Compound  Space group  Method  Result  measured
Al<sub>2</sub>Ta<sub>3</sub>Ti<sub>3</sub>  R32, No. 155  DFT-PBEsol  crystal density 9.274 g/cm^3; average nearest-neighbor distance 2.618 angstrom; lattice parameter along the a axis 7.203 angstrom; c 8.851 angstrom; mean distance between the tantalum site and the 14 closest atoms 2.957 angstrom  -
YAuAl  Pnma  DFT (r2SCAN)  crystal density 8.35 g/cm^3; cohesive energy E<sub>c</sub> 4.60 eV atom⁻¹; total DOS at the Fermi energy 0.51 per eV per atom  -
SnRu2O2Cl4  C2/m  DFT (r2SCAN)  crystal density 4.78 g/cm^3; energy relative to the most stable decomposition products 251 meV per atom; cohesive energy E<sub>c</sub> 3.80 eV atom⁻¹  -
chalcopyrite CuS<sub>2</sub>Tl  -  DFT-PBE  crystal density 5.98 g/cm^3; energy relative to the most stable decomposition products 2 meV per atom; cohesive energy E<sub>c</sub> 3.14 eV atom⁻¹; total DOS at the Fermi energy 0.039 per eV per atom  density 6.32 g/cm³ (chalcopyrite)
N<sub>8</sub>Si<sub>6</sub>Sr  Imm2, No. 44  DFT (r2SCAN)  crystal density 3.47 g/cm^3; cohesive energy E<sub>c</sub> 5.84 eV atom⁻¹  -
ZrCo5  P6/mmm  DFT (r2SCAN)  crystal density 8.27 g/cm^3; cohesive energy E<sub>c</sub> 4.97 eV atom⁻¹; total DOS at the Fermi energy 1.08 per eV per atom  -
NaO<sub>2</sub>V  Pnma, No. 62  r2SCAN+U  crystal density 3.55 g/cm^3; energy relative to the most stable decomposition products 145 meV per atom  -
La<sub>2</sub>O<sub>11</sub>Ti<sub>4</sub>  C2/m, No. 12  r2SCAN+U  crystal density 5.08 g/cm^3; energy relative to the most stable decomposition products 39 meV per atom  -
Fr<sub>2</sub>MnNaO<sub>4</sub>  P2<sub>1</sub>/m, No. 11  r2SCAN+U  crystal density 6.10 g/cm^3; energy relative to the most stable decomposition products -31 meV per atom  -
GeSe<sub>4</sub>SnSr  P2<sub>1</sub>, No. 4  r2SCAN+rVV10  crystal density 4.91 g/cm^3; energy relative to the most stable decomposition products 46 meV per atom; cohesive energy E<sub>c</sub> 3.82 eV atom⁻¹  -
LiCaCu2As2  P-3m1  DFT (r2SCAN)  crystal density 5.34 g/cm^3; energy relative to the most stable decomposition products 4 meV per atom; cohesive energy E<sub>c</sub> 3.55 eV atom⁻¹; total DOS at the Fermi energy 0.42 per eV per atom  -
Ga<sub>3</sub>Ir<sub>2</sub>Ti<sub>3</sub>  P-62m, No. 189  DFT (r2SCAN)  crystal density 9.73 g/cm^3; cohesive energy E<sub>c</sub> 5.32 eV atom⁻¹; total DOS at the Fermi energy 0.26 per eV per atom  -
La<sub>2</sub>NiO<sub>6</sub>Sn  P2<sub>1</sub>/c, No. 14  DFT (r2SCAN)  crystal density 7.09 g/cm^3; energy relative to the most stable decomposition products 6 meV per atom; cohesive energy E<sub>c</sub> 5.98 eV atom⁻¹  -
Co<sub>2</sub>Si<sub>2</sub>Y  I4/mmm, No. 139  DFT-PBEsol  crystal density 6.148 g/cm^3; average nearest-neighbor distance 2.394 angstrom; lattice parameter along the a axis 3.833 angstrom; c 9.671 angstrom; mean distance between the yttrium site and the 16 closest atoms 3.033 angstrom  a = 3.888, c = 9.734 Å (powder, X-ray diffraction)
CdHfSe<sub>4</sub>Tl<sub>2</sub>  I-42m, No. 121  r2SCAN+rVV10  crystal density 7.59 g/cm^3; energy relative to the most stable decomposition products 72 meV per atom; cohesive energy E<sub>c</sub> 3.82 eV atom⁻¹  -
AgO<sub>8</sub>PdSe<sub>2</sub>  P-1, No. 2  DFT (r2SCAN)  crystal density 5.04 g/cm^3; cohesive energy E<sub>c</sub> 3.42 eV atom⁻¹  -